First-principles data

Formula, Space group, System, Theory, Remark, Result, experimental value
Hf3MoN4, Pm-3m, -, r2SCAN, -, D_calc 12.59 g/cm^3; energy relative to competing phases 156 meV atom⁻¹; cohesive energy Ec 6.97 eV per atom; DOS at EF 0.29 per eV per atom, -
PdAu3In, Cmcm, -, r2SCAN, -, volume-normalized absorption cross section of a small nanosphere in water (400–700 nm) 24 μm²/μm³; volume-normalized absorption cross section of a small nanosphere in water (700–1350 nm) 3.2 μm²/μm³, -
NbS3-HP, P21/m, at 600 K, r2SCAN+rVV10, -, median vg of heat-carrying phonons along the direction of lowest κ 1.7 km s⁻¹; τ_median of heat carriers along the axis of smallest κ 26 ps, -
CuGaxB1−xS2 (x = 0.5), I-42d, configurationally random alloy, r2SCAN, -, volume per atom 16.2 A^3/atom, -
La6SiC2I6, C2/m, -, r2SCAN+D3(BJ), -, E_form -1.35 eV per atom, -
NaCoTiSe3, P21/m, -, r2SCAN, -, electron effective mass me* along the b direction 0.50 m₀; electron eff. mass (2° off the (100) normal) 1.2 m₀; effective electron mass at 2° to the c direction 4.3 m₀, -
Pd2Au3Bi2, P-1, -, r2SCAN, -, interband part of Im ε(ω) at a photon energy of 3 eV 13; interband part of Im ε(ω) at a photon energy of 5 eV 6.6, -
Rb2KOBr, P4/mmm, -, r2SCAN+rVV10, -, in-plane electron effective mass m*ab 0.37 m₀; me*[001] 0.40 m₀, -
V2B, Fddd, -, r2SCAN, -, Vzz at the B nucleus 1.26 ×10²¹ V/m²; B-site field-gradient asymmetry parameter 0.04; magnitude of the B quadrupole coupling constant 1.24 MHz; highest B NQR frequency 0.619 MHz, -
MgZr3N, Cmcm, -, r2SCAN, -, exothermicity of the reaction with Mg(s) 0.00 eV per Mg atom; first-step mass gain due to Mg uptake 0.0 %, -
Sr12Pd6In, Im-3, -, r2SCAN, -, number of electrons per f.u. not assigned to any atom 1.09, -
ZrTiV3Fe, R3m, -, PBEsol, -, E_form -0.16 eV per atom, -
V2B2O5, P-1, "double counting: following, bands: pbesol, kelvin: 600", "PBEsol+DMFT at 600 K, paramagnetic", -, paramagnetic DMFT band gap 3.4 eV; maximum single-axis long-lived local moment of the paramagnetic phase from DMFT 2.95 μ_B; largest equal-time local moment along one axis in DMFT 3.01 μ_B, -
Ag2HgSiSeTe3, Cm, Cm atomic arrangement with 50% mixed pairs, r2SCAN, -, energy per atom referenced to the Cm-ordered phase with 67% unlike pairs 86.75 meV atom⁻¹, -
Ir2ZrIn, I4/mmm, 193Ir Mössbauer spectrum, r2SCAN, -, chemical isomer shift of Ir relative to iridium metal -0.15 mm/s, -
NaNCO, R-3, -, SevenNet-0 (machine-learned potential), -, E_form -0.24 eV per atom, -
lithium trivanadate (LiV3O8), P21/m, -, r2SCAN, -, D_calc 3.55 g/cm^3; energy relative to competing phases -3 meV atom⁻¹; cohesive energy Ec 5.70 eV per atom, -
LaYRhPt, Amm2, -, r2SCAN, -, shear modulus μ 27.1 GPa; Young's modulus 74.1 GPa; transverse contraction ratio 0.37; D_calc 9.50 g/cm^3; hydrostatic bulk modulus 93.5 GPa; universal elastic anisotropy index 1.8, -
chalcopyrite copper indium diselenide, -, -, PBE0, -, elastic stiffness constant C33 79.3 GPa; elastic stiffness constant C44 34.0 GPa; elastic stiffness constant C66 33.1 GPa, -
Y4GeSiS2, I-4m2, -, r2SCAN, -, volume-normalized absorption cross section of a small nanosphere in water (400–700 nm) 16 μm²/μm³; volume-normalized absorption cross section of a small nanosphere in water (700–1350 nm) 7.0 μm²/μm³, -
CaPd4Sn12, Im-3, -, r2SCAN, -, CIE 1976 lightness 86; a* (CIELAB colour) -2; b* value 2; colour coordinate C* (CIELAB) 3, -
Sr2CaSn8, C2/m, Mössbauer hyperfine parameters of 119Sn, r2SCAN, -, mean IS (vs. CaSnO3 or SnO2) 2.39 mm/s, -
Na3Sr3GaP4, P63mc, -, r2SCAN+rVV10, -, convex hull distance ΔE_hull 0.0 meV atom⁻¹; cohesive energy Ec 3.37 eV per atom; D_calc 3.14 g/cm^3, -
BaAm2S4, Pnma, -, r2SCAN+rVV10, -, shortest Am–S bond length 2.74 Å; shortest Ba–S bond length 3.19 Å, -
Fe2AlB2 MAB phase, -, "+2.4% biaxial strain in (001), no Poisson relaxation", r2SCAN, -, net magnetization 0.59 μ_B/atom, "unstrained Fe2AlB2 (orthorhombic Fe2AlB2 type, Cmmm): saturation moment per atom 0.5 μB (powder, SQUID magnetometry)"
copper(II) hexafluorozirconate (CuZrF6), P-1, -, r2SCAN, -, shortest Cu–F bond length 1.92 Å; shortest Zr–F bond length 1.98 Å, -
EuAg5In, Pnma, -, r2SCAN, -, indium 5s occupation number per atom 1.3; EF-referenced center of mass of the occupied In 5s partial DOS -5.74 eV; indium 5p occupation number per atom 2.6; EF-referenced center of mass of the occupied In 5p partial DOS -2.47 eV, -
ScPuS3, Pnma, -, r2SCAN, -, convex hull distance ΔE_hull 11 meV atom⁻¹; cohesive energy Ec 5.40 eV per atom; D_calc 5.83 g/cm^3; DFT+SOC formation energy -2.157 eV per atom, -
Ba6Sb2AsBr3, C2/m, -, r2SCAN+rVV10, -, ⟨q_Bader⟩(Ba) 1.36 e; ⟨q_Bader⟩(Sb) -1.84 e; ⟨q_Bader⟩(As) -1.88 e; ⟨q_Bader⟩(Br) -0.87 e, -
alpha-Al2O3, R-3c, La on Al's site next to a vacancy of Al, HSE06, La_Al–v_Al(-3) may not be converged; La_Al–v_Al can rearrange into a lower defect; v_Al can rearrange into a lower defect, "binding energy Eb (EF = Ev + Eg/2, energy released on pairing) 0.76 eV; binding energy Eb (n-type limit, EF = Ec, energy released on pairing) 0.76 eV", -
CaRhCoP2, I-4m2, "+1.5% biaxial strain in (100), no Poisson relaxation", PET-OMat-S (machine-learned potential), -, elastic strain energy 5.116 meV atom⁻¹; mean biaxial stress (tension positive) 3.361 GPa, -
hexagonal antiperovskite Ba3BiN, -, at 300 kelvin, r2SCAN+rVV10, -, ω at 50% κph accumulation 38 cm-1; ω at 90% κph accumulation 245 cm-1, -